Q: What does r²SCAN+rVV10 give for Ac2Ni2Hg [Cmmm]?
A: The average volume per atom is 25 Å³ per atom.

Q: What does r2SCAN give for LaMo2Tc2Si2 [No. 65]?
A: The crystallographic density D_x is 7.71 g/cm^3, the signed distance to the hull of all other phases (positive above) is 90 meV/atom and the electronic density of states at the Fermi level N(E_F) is 0.54 per eV per atom.

Q: What does r²SCAN+U give for KFeOF2 [No. 74]?
A: The ΔE_f is -2.5 eV atom⁻¹.

Q: What does linear response in r²SCAN give for LaPtSb [P63mc]?
A: The electron-phonon coupling constant λ (r2SCAN) is 0.21.

Q: What does HSE06 give for CuScS2 [P3m1]?
A: The average volume per atom is 18 Å³ per atom.
In the lab, it shows a volume of 18.40 Å³/atom (diffraction).

Task: estimate the r²SCAN+rVV10 result for LiSnTeI [No. 156].
Answer: net magnetization 0.0 μ_B/atom

Q: What does PBEsol give for delafossite LaCuO2 [R-3m] (temperature: 300)?
A: The κ_L in the highest-conductivity direction (BTE, PBEsol, 300 K) is 17.22 W m-1 K-1, the lattice thermal conductivity along the least conductive direction at room temperature (BTE, PBEsol) is 11.15 W m-1 K-1, the ratio of κ_ph in the most conductive direction to that in the least conductive (300 K, Boltzmann equation, PBEsol) is 1.54, the average κ_L at room temperature without isotope scattering (PBEsol, phonon BTE) is 13.22 W m-1 K-1, the average fractional linewidth Γ/ω at room temperature from the phonon BTE with PBEsol force constants is 2.8 % and the phonon mean free path at 50% cumulative lattice thermal conductivity at room temperature (BTE, PBEsol) is 126.5 nm.

Q: What does r²SCAN+U give for Li2MnO3 [No. 166]?
A: The crystallographic density D_x is 2.88 g/cm^3.
When Li2MnO3 (monoclinic C/2m, C2/m) is measured, the density is 3.868 g/cm³ (powder, pycnometry).

Q: What does r2SCAN give for manganese(IV) oxide [No. 61]?
A: The ΔE_f is -2.0 eV atom⁻¹.
Experimentally, MnO2 (pyrolusite, P42/mnm) has a formation enthalpy of -124.2 kcal/mol (298 K).

Task: estimate the PBE result for Cs2GeP2 [Ibam].
Answer: average volume per atom 36 Å³ per atom

Task: estimate the a search for the first decomposition (r²SCAN+rVV10), in part estimated by learned potentials result for Rb2CrF6 [P-3m1].
Answer: ΔE for F2 release 4.37 eV per molecule and mass of F2 liberated in step 1 per unit mass of starting material 5.6 %

Q: What does r2SCAN give for BaCaTc2O6 [No. 190]?
A: The crystallographic density D_x is 5.94 g/cm^3, the signed distance to the hull of all other phases (positive above) is 112 meV/atom and the cohesive energy is 5.68 eV atom⁻¹.